Calculations on Ti3Sn (Pm-3n, no. 223) with DFT (PBEsol) yield a formation energy from the elements of -0.4 eV per atom.

With DFT (r2SCAN), we obtain for CrRh5Zn2 (I4/mmm, no. 139) a volume per atom of 13 Å³/atom.

Calculations on rock salt LiF with revPBE (remark: of the electrons alone, at long wavelengths) yield a n of 1.42 and an optical birefringence of 0.000. Experimentally, it has a refractive index of 1.4 (approximate).

Calculations on Hf2AlSi (Amm2, no. 38) with DFT (r2SCAN) yield a net spin moment of 0.0 Bohr magnetons per atom.

With r²SCAN+rVV10, we obtain for Ag5PdTe6 (C2/m, no. 12) a formation energy from the elements of -0.1 eV per atom.

With r²SCAN with HSE06 band edges, we obtain for a Ba dopant on a Cs site (Ba_Cs) in CsNbB2O6 (Pmn2_1, no. 31) (remark: further charges may be stable) an E(+1/0) - E_VBM of 3.93 eV.

Calculations on HfNbInC (P-3m1, no. 164) with DFT (PBEsol) yield a formation energy from the elements of -0.6 eV per atom.

Calculations on I41md NbP(103) on R-3m RbSmS2(10-14) with r²SCAN+rVV10 (remark: this method failed a lab check: work of separation) yield an ideal work of separation of 0.63 J/m^2.

Calculations on a neutral Mo-on-Sn antisite defect (Mo_Sn) (3-fold site) in MoSn3S4Te4 (Cm, no. 8) (24-atom supercell, referenced to the pure elements) with DFT (PBEsol) yield a formation enthalpy of -0.5 eV.

Calculations on KAmO3 (Pm-3m, no. 221) with hybrid DFT (HSE06) yield a theoretical band gap Eg of 2.5 eV.

Calculations on a Sc dopant on a Mg site (Sc_Mg) in CsMgH3 (R-3m, no. 166) (6c lattice site at (0, 0, 0.38) in reduced coordinates) with r²SCAN with HSE06 band edges yield a zero-phonon transition energy for hole capture by the q = 0 defect of 2.80 eV, a structural relaxation energy after a defect of charge 0 captures a hole of 0.67 eV, an average vibrational quantum for hole capture by a center of charge 0 of 135 meV, a classical barrier for nonradiative hole capture in charge state 0 of 1.70 eV, a PL peak position for radiative hole capture by the 0 charge state of 2.13 eV and a PL FWHM (300 K, hole capture, initial charge 0) of 0.71 eV.

Calculations on La6AlSb2 (P-62m, no. 189) with r²SCAN+rVV10 yield a bulk modulus B0 of 47 GPa.

Calculations on PtSnS4 (P2/m, no. 10) with r²SCAN+rVV10 yield an electron effective mass at 20° from the normal to the bc plane of 0.50 mₑ, a me*[010] of 0.62 mₑ and an electron effective mass in a direction tilted 20 degrees from the c axis of 0.70 mₑ.

Calculations on Cs3RhCl6 (C2/m, no. 12) with r²SCAN+rVV10 yield a volume per atom of 33 Å³/atom.

Calculations on Co6O5F7 (P1, no. 1) with hybrid DFT (HSE06) yield a theoretical Eg^dir of 1.93 eV.

With DFT (r2SCAN), we obtain for an As–Be defect pair (As_C–Be_C) in C (Fd-3m, no. 227) an association energy ((As_C–Be_C)^+1 formed from As_C^+1 + Be_C^0, energy cost of separating the pair) of 2.50 eV, an association energy ((As_C–Be_C)^0 formed from As_C^+1 + Be_C^-1, energy cost of separating the pair) of 2.12 eV and an association energy ((As_C–Be_C)^-1 formed from As_C^+1 + Be_C^-2, energy cost of separating the pair) of 2.27 eV.

Calculations on Cu2ZnSiSe4 (Pc) with DFT (r2SCAN) yield a rigidity modulus of 32 GPa and a Young's modulus (Y) of 82 GPa.

Calculations on CaMgTe2 (R-3m, no. 166) with r²SCAN+rVV10 yield a shortest Mg–Te bond length of 2.99 angstrom and a shortest Ca–Te bond length of 3.15 angstrom.

With HISS+SOC, we obtain for Ti2Cd (I4/mmm) (on the lattice of Ti2Ir) a theoretical band gap Eg of 0.0 eV.

With hybrid DFT (HSE06), we obtain for CsLiSnBr4Cl2 (C2, no. 5) ((001) plane strained biaxially by -1%) a lattice parameter along the a axis of 6.752 angstrom, a b-axis length of 11.88 angstrom, a lattice parameter c of 8.117 angstrom, a ρ_calc of 3.313 g cm⁻³, a ⟨dNN⟩ of 2.646 angstrom and a shortest center-to-vertex distance in the Br coordination polyhedron of 2.607 angstrom.

With r²SCAN+rVV10, we obtain for hexagonal CdS(10-10)/cubic BaZrO3(100) an ideal work of separation of 0.742 J/m^2, a shortest nearest-neighbor distance across the interface of 2.19 angstrom and an interfacial dipole energy of 2.48 eV.

Calculations on MgPd2Ag (Fm-3m, no. 225) with RPA@r²SCAN yield a formation energy from the elements of -0.5 eV per atom.

Calculations on a Br dopant on a S site (Br_S) in arsenopyrite-type RuSbS with r²SCAN with HSE06 band edges yield an E(+1/0) - E_VBM of 0.97 eV, a donor ionization energy (+1/0) of 0.57 eV, an acceptor ionization energy (0/−1) of 1.19 eV and an E_CBM - E(0/−1) of 0.35 eV.

With DFT (LDA), we obtain for Si3C4 (C2/m, no. 12) (strained +4.5% in shear between [100] and [010]) a theoretical band gap Eg of 0.4 eV.

With DFT (PBEsol), we obtain for V5W3Pd4 (I4mm, no. 107) (I4mm ordering, 50% unlike pairs) a density of states within about 0.4 eV of the Fermi energy of 0.796 states/eV per atom.

With DFT (r2SCAN), we obtain for Ag2WO4 (Pnnm, no. 58) a convex hull distance ΔE_hull of 0.0 meV/atom, a cohesive energy of the solid of 4.99 eV per atom, a ρ_calc of 8.12 g cm⁻³ and a ΔEf with SOC of -1.400 eV per atom. Measurements on Ag2WO4 (high-temperature, Pnn2) find a density of 7.88 g/cm³. Measurements on Ag2WO4 (phase not stated) find a formation enthalpy of -221.2 kcal/mol (298 K).

With HSE06+SOC, we obtain for holes in ordered PbZr0.75Ti0.25O3 (Cm, no. 8) a max. power factor/τ (T = 300 K) of 12 ×10¹⁰ W/(m K² s), a max. power factor/τ (T = 600 K) of 37 ×10¹⁰ W/(m K² s) and a max. power factor/τ (T = 900 K) of 57 ×10¹⁰ W/(m K² s).

Calculations on CuMo2SbO8 (C2/c, no. 15) with DFT (r2SCAN) yield a volume per atom of 12 Å³/atom. Experiment gives CuMo2SbO8 (C2/c) a volume of 12.21 Å³/atom (diffraction).

With DFT (r2SCAN), we obtain for Ti4GaAl (P4/mmm) a bulk resistivity times mean free path along the axis where the product is largest of 84.6 ×10⁻¹⁶ Ω m².

Calculations on Sc2CF2 (P-3m1) with DFT (r2SCAN) yield a volume per atom of 13 Å³/atom.

With HSE06+BSE, we obtain for Cs2LiAgBr2Cl2 (Pmm2, no. 25) a binding energy of the first direct exciton of 0.960 eV, an excitation energy of the lowest-lying bright excitonic state of 3.572 eV, a photon energy at which the absorption coefficient reaches 10 μm⁻¹ of 3.481 eV, an optical reflectivity at a wavelength of 589 nm of 9.200 % and a refractive index at a wavelength of 589 nm of 1.871.

Calculations on BaBPO5 (P3221) with DFT (r2SCAN) yield a convex hull distance ΔE_hull of 0.0 meV/atom, a cohesive energy of the solid of 6.13 eV per atom and a ρ_calc of 4.18 g cm⁻³.